* Co2V2O7 in P21/c: r²SCAN average volume per atom 11.5 Å3/atom [lab value: volume 11.71 Å³/atom (diffraction)]
* C16H15 in P-1: r2SCAN+rVV10 electron effective mass m* 2.40 m_0
* lillianite (Pb3Bi2S6): r2SCAN+D3 average volume per atom 25.7 Å3/atom [lab value: volume 25.89 Å³/atom (diffraction)]
* YCoNiSi2 in I-4m2: r²SCAN number of electrons in occupied 3p states per Si atom 3.1, occupied Si 3p band center relative to the Fermi level -3.64 eV
* TeO2 in Cmc21: r2SCAN+rVV10 calculated Eg^dir 2.01 eV, calculated fundamental gap including spin–orbit effects 1.90 eV [lab value: TeO2 (alpha-TeO2 (paratellurite), P41212): smallest direct gap 3.79 eV (powder, diffuse reflectance spectroscopy); TeO2 (amorphous): optical gap 3.79 eV (bulk glass)]
* tetragonal MoSi2(001) contact on half-Heusler YPtSb(110): r2SCAN+rVV10 with HSE06 band edges (remark: this method failed a lab check: a barrier's change between two metals on one substrate) n-type barrier height 0.744 eV, p-type barrier height -0.102 eV
* Y2Ni3IrSi4 in P-4m2: r²SCAN real part of the dielectric constant at a wavelength of 633 nm -0.65, imaginary relative permittivity (2nk) at 633 nm 16
* Ca2Au3Ge2 in C2/m: r²SCAN calculated electronic band gap 0.00 eV
* MgCdZn3S5 in R3m, +2% uniaxial deformation along [1-100]: r2SCANh calculated smallest direct gap 2.849 eV
* Pd3Ga in I4/mcm: r²SCAN imaginary part of the interband dielectric function at 0.5 eV 49, imaginary part of the interband dielectric function at 0.75 eV 39, imaginary part of the interband dielectric function at 1 eV 32, imaginary part of the interband dielectric function at 1.25 eV 35, imaginary part of the interband dielectric function at 1.5 eV 28, imaginary part of the interband dielectric function at 2 eV 25
* Ba3CaBi2O9 in P-3m1, (10-10) surface plane, terminated by half a layer of O over BaBiO, 2 O and BaCaO, from the bulk band edges: HSE surface ionization potential 6.09 eV
* C10H16N4Se3 in P21: r2SCAN+rVV10 average volume per atom 10.3 Å3/atom
* SrP2 in P21/c, Ge dopant on a P site, Wyckoff 4e, x = 0.43, y = 0.6, z = 0.28: DD-RSH-CAM trap level Et − Ev (+1/0) 0.26 eV, trap depth Ec − Et (+1/0) 1.26 eV, trap level Et − Ev (0/-1) 0.75 eV, trap depth Ec − Et (0/-1) 0.77 eV
* PbGaTaO5 in C2/c: r²SCAN energy spacing of the two uppermost valence bands 0.89 eV
* ZrVFe in Imma: r²SCAN (remark: metallic, and in good metals electrons carry most of the heat) B/G 1.87, longitudinal wave velocity 5.47 km/s, transverse sound velocity 3.05 km/s, vm 3.40 km/s, Debye temp. 403 K, minimum lattice thermal conductivity κ_min 1.0 W m-1 K-1
* tetragonal SrHBr(001) on top of orthorhombic CaNb2O4(100): r2SCAN+rVV10 interfacial work of separation 0.33 J/m², minimum interfacial distance 2.80 angstrom, interface dipole potential -0.20 eV